Ca2ZnMoO6 (space group R3) was studied in DFT-r2SCAN, where its single-axis rms displacement u_rms (Ca, 298 K) equals 0.095 Å, its single-axis rms displacement u_rms (Zn, 298 K) equals 0.082 Å, its single-axis rms displacement u_rms (Mo, 298 K) equals 0.067 Å and its single-axis rms displacement u_rms (O, 298 K) equals 0.093 Å. orthorhombic SnCuYTe3 (space group Cmcm, no. 63) was studied in r2SCAN+rVV10, where its computed energy band gap equals 0.54 eV. A neutral Al-on-Ga antisite defect (4-fold site) in tetragonal Al4Ga3InCa2 (space group P-4m2, no. 115) (relative to the pure elements, supercell of 40 atoms) was studied in DFT-HSE06 (remark: doubtful: it includes the strain energy of another functional's geometry), where its energy of formation equals 0.17 eV. tetragonal Cu4ZrSi2 (space group P4_2/mnm, no. 136) was studied in DFT-r2SCAN, where its shear elastic modulus equals 71.0 GPa, its Young's modulus equals 185 GPa, its Poisson's ratio ν equals 0.30, its ρ equals 7.10 g/cm³, its bulk modulus of elasticity equals 157 GPa and its universal anisotropy factor AU equals 0.42. Mn2FeAl (space group Imm2) was studied in DFT-r2SCAN, where its DOS at the Fermi level equals 0.42 per eV per atom. triclinic C4H20MnN4O18V6 (space group P-1, no. 2) was studied in r2SCAN+U+rVV10, where its saturation magnetic polarisation Js equals 0.11 T. Within r2SCAN+rVV10, KBiSnI6 (space group P312) is found to have an average volume per atom of 45.1 Å³/atom. Within DFT-r2SCAN, orthorhombic WNbCa2N5 (space group Cmc2_1, no. 36) is found to have an effective mass of electrons of 1.50 m₀. tetragonal InAg4La5 (space group P4/mmm, no. 123) was studied in DFT-r2SCAN, where its principal EFG component Vzz at the In site equals -8.86 ×10²¹ V/m², its In quadrupolar asymmetry parameter ηQ equals 0.00, its In quadrupolar coupling magnitude equals 165 MHz and its maximum indium nuclear quadrupole resonance (NQR) frequency equals 27.5 MHz. trigonal MnMg2K3F9 (space group P-3m1, no. 164) was studied in r2SCAN+U, where its average volume per atom equals 13.3 Å³/atom. Within DFT-r2SCAN, orthorhombic NiNaRbP2 (space group Cmcm, no. 63) is found to have a Na quadrupolar coupling magnitude of 1.40 MHz, a maximum sodium nuclear quadrupole resonance (NQR) frequency of 0.712 MHz, a principal EFG component Vzz at the Ni site of -3.58 ×10²¹ V/m², a Ni quadrupolar asymmetry parameter ηQ of 0.59, a Ni quadrupolar coupling magnitude of 14.0 MHz and a maximum nickel nuclear quadrupole resonance (NQR) frequency of 7.40 MHz. Within r2SCAN+rVV10 with HSE06 band edges, a WSeTe/PtO2 heterobilayer (remark: unreliable, as it has next to no gap) is found to have a CBM of WSeTe relative to PtO2 of 1.29 eV. Ga3Al5PAs7 (space group R3m) (at 3 GPa) was studied in PBEsol+D3, where its computed min. direct gap equals 1.423 eV. orthorhombic GaEr3S6 (space group Cmc2_1, no. 36) (at T = 300 K) was studied in DFT-r2SCAN, where its lattice thermal conductivity equals 3.2 W/m·K, its isotopically pure lattice thermal conductivity equals 3.3 W/m·K, its lattice thermal conductivity at a grain size of 100 nm equals 1.9 W/m·K, its lattice contribution to the thermal diffusivity equals 1.9 mm²/s, its isochoric heat capacity per unit volume equals 1.70 MJ/(m³ K) and its heat-capacity-weighted relative anharmonic linewidth (% of phonon frequency) equals 1.6. Within r2SCAN with spin–orbit coupling, tetragonal Ir6RuCr (space group P4/mmm, no. 123) is found to have an anisotropy constant K of 4.89 MJ/m³ and a magnetic anisotropy energy (MAE) of 3.4 meV per magnetic atom. Within DFT-r2SCAN, tetragonal Cu2AgSbSe4 (space group I-42m, no. 121) is found to have a single-axis rms displacement u_rms (Ag, 298 K) of 0.174 Å, a single-axis rms displacement u_rms (Cu, 298 K) of 0.155 Å, a single-axis rms displacement u_rms (Sb, 298 K) of 0.108 Å and a single-axis rms displacement u_rms (Se, 298 K) of 0.125 Å. Within r2SCAN+rVV10, orthorhombic Ba2GeSe4 (space group Ama2, no. 40) is found to have a max. phonon frequency of 285 1/cm, a maximum longitudinal phonon frequency at the Gamma point of 285 1/cm, a phonon band center of 125 1/cm, a ΘD from the first moment of the phonon DOS of 240 K, a maximum phonon gap width Δω_max of 57 1/cm and a ZPE of 23.3 meV/atom. Within r2SCAN+rVV10 with HSE06 band edges, P6_3/mmc MoSe2(0001) contacted by P6_3/mmc Sm(0001) (remark: this method failed a lab check: a barrier's change between two metals on one substrate; 4f levels left out) is found to have a Schottky barrier to the conduction band of 0.471 eV and a Schottky barrier to the valence band of 0.930 eV. Within HISS, orthorhombic MgBaO2 (space group Pnma, no. 62) is found to have a computed energy band gap of 5.48 eV. Within r2SCAN+U, tetragonal bilayer lanthanum nickelate (space group I4/mmm, no. 139) is found to have a volume dependence of the magnetic moment, ∂ln m/∂ln V of 0.42 and a bulk modulus of elasticity of 173 GPa. Experimentally, La3Ni2O7 (bilayer Ruddlesden-Popper (2222), Cmcm) has a bulk modulus of 143.6 GPa (single crystal, high-pressure single-crystal XRD). tetragonal pentaniobium trisilicide (space group I4/mcm, no. 140) was studied in DFT-r2SCAN, where its NN Nb–Nb separation equals 2.53 Å, its NN Si–Si separation equals 2.53 Å and its minimum Nb–Si interatomic distance equals 2.65 Å. tetragonal AlNd2O3N (space group I4mm, no. 107) (at T = 600 K) was studied in DFT-r2SCAN, where its frequency at which the normalised accumulated lattice thermal conductivity for 100 nm crystallites reaches 50% equals 119 1/cm and its frequency at which the normalised accumulated lattice thermal conductivity for 100 nm crystallites reaches 90% equals 495 1/cm. tetragonal Ga4V2Ti (space group I4/mmm, no. 139) was studied in DFT-HSE06, where its formation energy equals -0.38 eV atom⁻¹. Within DFT-r2SCAN, hexagonal AlPtNb (space group P6_3/mmc, no. 194) is found to have an Al quadrupolar coupling magnitude of 6.87 MHz and a maximum aluminum nuclear quadrupole resonance (NQR) frequency of 2.06 MHz.